Calculated properties

crystal, symmetry, case, method, remark, result, experiment
In2SbAs, I-42d, "neutral In vacancy, In-rich", r2SCAN+rVV10, -, unrelaxed formation energy 3.71 eV, -
trigonal KLiSnCl6, P-31c, -, r2SCAN + spin-orbit coupling, -, valence spin splitting 0.00 meV; valence spin splitting coefficient α 0.00 eV Å; conduction spin splitting 0.00 meV; conduction spin splitting coefficient α 0.00 eV Å, -
trigonal PbMn2O6, P-31m, -, PBEsol, not the ground state; without LO-TO splitting, top optical phonon 627 cm⁻¹, -
Ni2Rh9Ir, P4/mmm, -, r2SCAN, -, states at Fermi level with spin-orbit coupling 1.02 per eV per atom; cohesive energy with spin-orbit coupling 5.22 eV/atom, -
monoclinic Pd2Pt3Ga, C2/m, -, r2SCAN, -, "electrons per atom (filled shells, Ga 4p) 2.1; band centre from the Fermi level (filled shells, Ga 4p) -5.14 eV", -
trigonal VWC, P3m1, -, r2SCAN, -, reflectance (450 nm) 53 %; reflectance (550 nm) 49 %; reflectance (633 nm) 55 %; reflectance (650 nm) 55 %, -
tetragonal LaNiRuGe2, I-4m2, "(100) face, film thickness 10.2 Å", PBEsol, -, density of states within about 0.2 eV of the Fermi level 0.481 states/eV per atom, -
Pt5Au, P4/mmm, "(110) surface, 5.9 Å film", HSE06, -, work function 5.65 eV, -
Th3P4-type La3S4, -, -, r2SCAN0, from a calculation that gave no moduli, elastic constant C11 78.1 GPa; elastic constant C12 80.6 GPa; elastic constant C13 80.6 GPa; elastic constant C33 78.1 GPa; elastic constant C44 21.2 GPa; elastic constant C66 21.2 GPa, -
RbPb2Br5, I4/mcm, -, HSEsol, -, theoretical band gap 3.76 eV, "optical gap = 3.51 eV (tetragonal layered, powder, optical absorption spectroscopy)"
orthorhombic Y3Ru2Rh, Cmmm, -, r2SCAN, -, states at the Fermi level per eV per atom of its element (Y 4d) 0.35; states at the Fermi level per eV per atom of its element (Ru 4d) 0.51; states at the Fermi level per eV per atom of its element (Rh 4d) 0.38, -
CoNi2Zn, P4/mmm, -, r2SCAN, -, density 8.85 g/cm³; energy above competing phases 85 meV/atom; cohesive energy 3.93 eV/atom; states at Fermi level 0.63 per eV per atom, -
tetragonal Mg2AgSn, P4/mmm, -, r2SCAN, -, unscreened plasma energy of free electrons 7.43 eV; lowest plasmon 12.36 eV; plasmonic quality −ε1/ε2 at 633 nm 0.29; sunlight absorbed by an opaque piece 28 %; daylight through a 10 nm film 15 %; width of hyperbolic range 0.00 eV, -
tetragonal Ti3MnRh2, P4/mmm, -, r2SCAN, "metallic, and in good metals electrons carry most of the heat", bulk over shear modulus 2.80; longitudinal sound speed 6.16 km/s; transverse sound speed 3.03 km/s; mean sound speed 3.40 km/s; Debye temperature 419 K; minimum lattice thermal conductivity 1.2 W/(m K), -
orthorhombic Y5ScMg6, Cmmm, -, r2SCAN, -, mean Bader charge (Y) 0.99 e; mean Bader charge (Sc) 0.90 e; mean Bader charge (Mg) -0.97 e, -
tetragonal Rb2TlPaF8, I-4m2, -, HSE06, -, theoretical band gap 4.89 eV, -
tetragonal In3Te2Se, I4/mmm, -, r2SCAN+rVV10, -, width of hyperbolic range 0.00 eV; mean interband ε2 from 800 to 2500 nm 6.3, -
orthorhombic W2CuPd3, Pmm2, -, r2SCAN+SOC, -, density of states within about 0.2 eV of the Fermi level 0.535 states/eV per atom, -
trigonal ZnNiCoScO5, P3m1, -, r2SCAN+U, -, gain of a spin spiral over the lowest collinear order 2.7 meV per magnetic atom; twist of the spin spiral 741 ° per nm; period of the spin spiral 5 Å; angle from collinear of the spiral's nearest spins that turn 60 °, -
orthorhombic ZrRuPtZn, Pmmm, -, SevenNet-l3i5 (machine-learned potential), -, lowest optical phonon at the zone centre (negative if imaginary) 95.21 cm⁻¹, -
monoclinic Li4CrTaO6, C2, -, r2SCAN + spin-orbit coupling, -, "orbital moments (spins along b, Cr) -0.024 μB", -
hexagonal YbNiAl, P-62m, -, r2SCAN, -, plasma frequency 3.08 eV; rms Fermi velocity 2.32 ×10⁵ m/s; resistivity times mean free path 14.7 ×10⁻¹⁶ Ω m²; lowest plasma frequency 2.59 eV; highest plasma frequency 3.86 eV; resistivity times mean free path along best axis 9.20 ×10⁻¹⁶ Ω m², -
orthorhombic NbV6Mo, Amm2, -, r2SCAN, -, net moment 0.00 μB per atom, -
alpha-CaF2, -, complex formed by lanthanum replacing calcium and lanthanum replacing calcium, r2SCAN, the host may rearrange around La_Ca–La_Ca(-1), transition level above valence band (0/-1) 7.45 eV, -
orthorhombic Cu2PtSn, Pmmn, -, r2SCAN, -, plasma frequency 6.89 eV; rms Fermi velocity 8.67 ×10⁵ m/s; resistivity times mean free path 9.48 ×10⁻¹⁶ Ω m²; lowest plasma frequency 6.17 eV; highest plasma frequency 7.61 eV; resistivity times mean free path along best axis 8.06 ×10⁻¹⁶ Ω m², -
NaYZn2F8, I422, -, r2SCAN, -, theoretical least direct gap 5.62 eV, -
orthorhombic Cr3Cu, Cmmm, -, RPA@r2SCAN, -, energy of formation 0.14 eV per atom, -
orthorhombic ordered Ga0.125Al0.875N, Amm2, "neutral nitrogen vacancy (site 1 of 6), cell size N_atoms = 48", PBEsol, -, net spin moment of the cell 1 μB; largest spin moment on one atom 0.084 μB, -
tetragonal AuPO4, I-4, -, RPA@r2SCAN, -, energy of formation -1.28 eV per atom, -
B20 RhSi, -, -, r2SCAN + spin-orbit coupling, "The undoped crystal's own electrons and holes change the coefficient by 10 μV/K or more up to 10²¹ per cm³ at 300 K, up to 10²¹ at 600 K and up to 10²¹ at 900 K, and the second set's often at heavier doping and lower temperature too. Those values hang on the overlap, and on giving electrons and holes the same relaxation time. HSE06 gives these bands no gap", undoped Seebeck coefficient (300 K) 15 μV/K; undoped Seebeck coefficient (600 K) 23 μV/K; undoped Seebeck coefficient (900 K) 22 μV/K, -
Ti3Rh5Pd, P63/mcm, -, r2SCAN, -, volume 14.4 Å³ per atom, -
Ag2SnTiTe4, Fmm2, -, vdW-DF3-opt2, doubtful: the gap is so narrow that the bands may be crossed or inverted, theoretical band gap 0.11 eV, -